Calculated properties

formula  symmetry  system  functional  remark  result  measured
CrAlB  Cmcm  spin-orbit: if heavy  isotropic Eliashberg theory in r²SCAN  -  Tc from the isotropic Eliashberg equations using r2SCAN with any SOC correction applied 0.0 K  -
m-lanthanum niobate(110) slab  -  14.6 Å film  LDA  -  surface electron affinity 1.60 eV  -
hafnium nitride (HfN)  P-62m  -1.5% biaxial strain in the (0001) plane  MS2  doubtful: the average over energy may be far from the value at the Fermi level itself, and can even change the other way  density of electronic states g(E) within roughly 0.2 eV on either side of the Fermi level 0.528 states/eV per atom  -
2H-tungsten diselenide  P6_3/mmc  Ta–H complex (Ta_W–H_i)  HSE  -  pairing energy (Ta_W⁻ + H_i⁺ ⇌ (Ta_W–H_i)⁰, isolated defects minus complex) 0.68 eV  -
AlRh8(110) slab  I4/mmm  22.7 Å film  r²SCAN  -  density of electronic states g(E) within roughly 0.2 eV on either side of the Fermi level 1.427 states/eV per atom  -
Cl6Cs2InLi  P-3m1  -  r²SCAN+D3(BJ)-ATM  -  mean atomic volume 28.3 Å³ per atom  Cl6Cs2InLi (R-3m): volume = 28.02 Å³/atom (diffraction)
Ge2Mn2ScTi  P-62m  -  r²SCAN  -  K0 93 GPa  -
CrMg30O32Sr  P4/mmm  -  HSE  -  max abs(m) in Cr atomic spheres 3.03 μB  -